{"formula": "LiSiBO4", "sg": "I-4", "xc": "r2SCAN", "remark": "signs depend on the cell's orientation", "Pockels coefficient (r63) [pm/V]": -0.34, "Pockels coefficient (r13) [pm/V]": -0.30, "Pockels coefficient (r51) [pm/V]": -0.26}
{"formula": "Ge2N2O", "sg": "Cmc2_1", "case": "uniaxially strained by +1.5% along [100]", "experiment": "unstrained Ge2N2O (Cmc21): volume = 13.68 Å³/atom (diffraction)", "xc": "HSE06", "volume [Å³ per atom]": 14}
{"formula": "CVMo", "sg": "P3m1", "case": "3/3 SL", "xc": "r2SCAN", "energy of formation [eV per atom]": -0.4}
{"formula": "EuSb2O6", "sg": "P-31m", "xc": "HSE06", "theoretical least direct gap [eV]": 0.25}
{"formula": "InTlS2", "sg": "R-3m", "case": "holes in the valence band", "xc": "HSE06 with spin–orbit coupling", "highest power factor over relaxation time (300 K) [×10¹⁰ W/(m K² s)]": 7.2, "highest power factor over relaxation time (600 K) [×10¹⁰ W/(m K² s)]": 16, "highest power factor over relaxation time (900 K) [×10¹⁰ W/(m K² s)]": 34}
{"formula": "Zn2Li4F9", "sg": "P-3c1", "xc": "r2SCAN", "field gradient Vzz (Zn) [×10²¹ V/m²]": 0.71, "field gradient's asymmetry (Zn)": 0.00, "quadrupole coupling size (Zn) [MHz]": 2.08, "highest NQR line (Zn) [MHz]": 0.624}
{"formula": "Zn4TeSe3", "sg": "R3m", "case": "holes in the valence band", "xc": "HSE06 with spin–orbit coupling", "Seebeck coefficient at 900 K (doping 1e+18 per cm³) [μV/K]": 516, "Seebeck coefficient at 900 K (doping 1e+19 per cm³) [μV/K]": 318, "Seebeck coefficient at 900 K (doping 1e+20 per cm³) [μV/K]": 130}
{"formula": "CuHPO4", "sg": "R-3", "xc": "r²SCAN+U", "energy above hull [meV/atom]": 0.0, "density [g/cm³]": 3.21}
{"formula": "Ta4N5", "sg": "I4/m", "xc": "r2SCAN", "resistivity at 300 K (a) [μΩ cm]": 110, "resistivity at 300 K (c) [μΩ cm]": 47}
{"formula": "AgPt12Rh5", "sg": "C2/m", "xc": "r2SCAN", "resistivity times mean free path along worst axis [×10⁻¹⁶ Ω m²]": 10.8, "spin polarisation of current [%]": 33}
{"formula": "Sc3As2S", "case": "(10-10) slab, slab thickness ca. 10 Å, Miller indices {211} referred to the underlying cubic lattice", "xc": "r2SCAN", "density of states within about 0.2 eV of the Fermi level [states/eV per atom]": 0.745}
{"formula": "Na2AgAuF8", "sg": "Fmmm", "xc": "r²SCAN+D3(BJ)", "mean electronic relative permittivity": 2.610, "long-wavelength refractive index (mean over directions)": 1.615}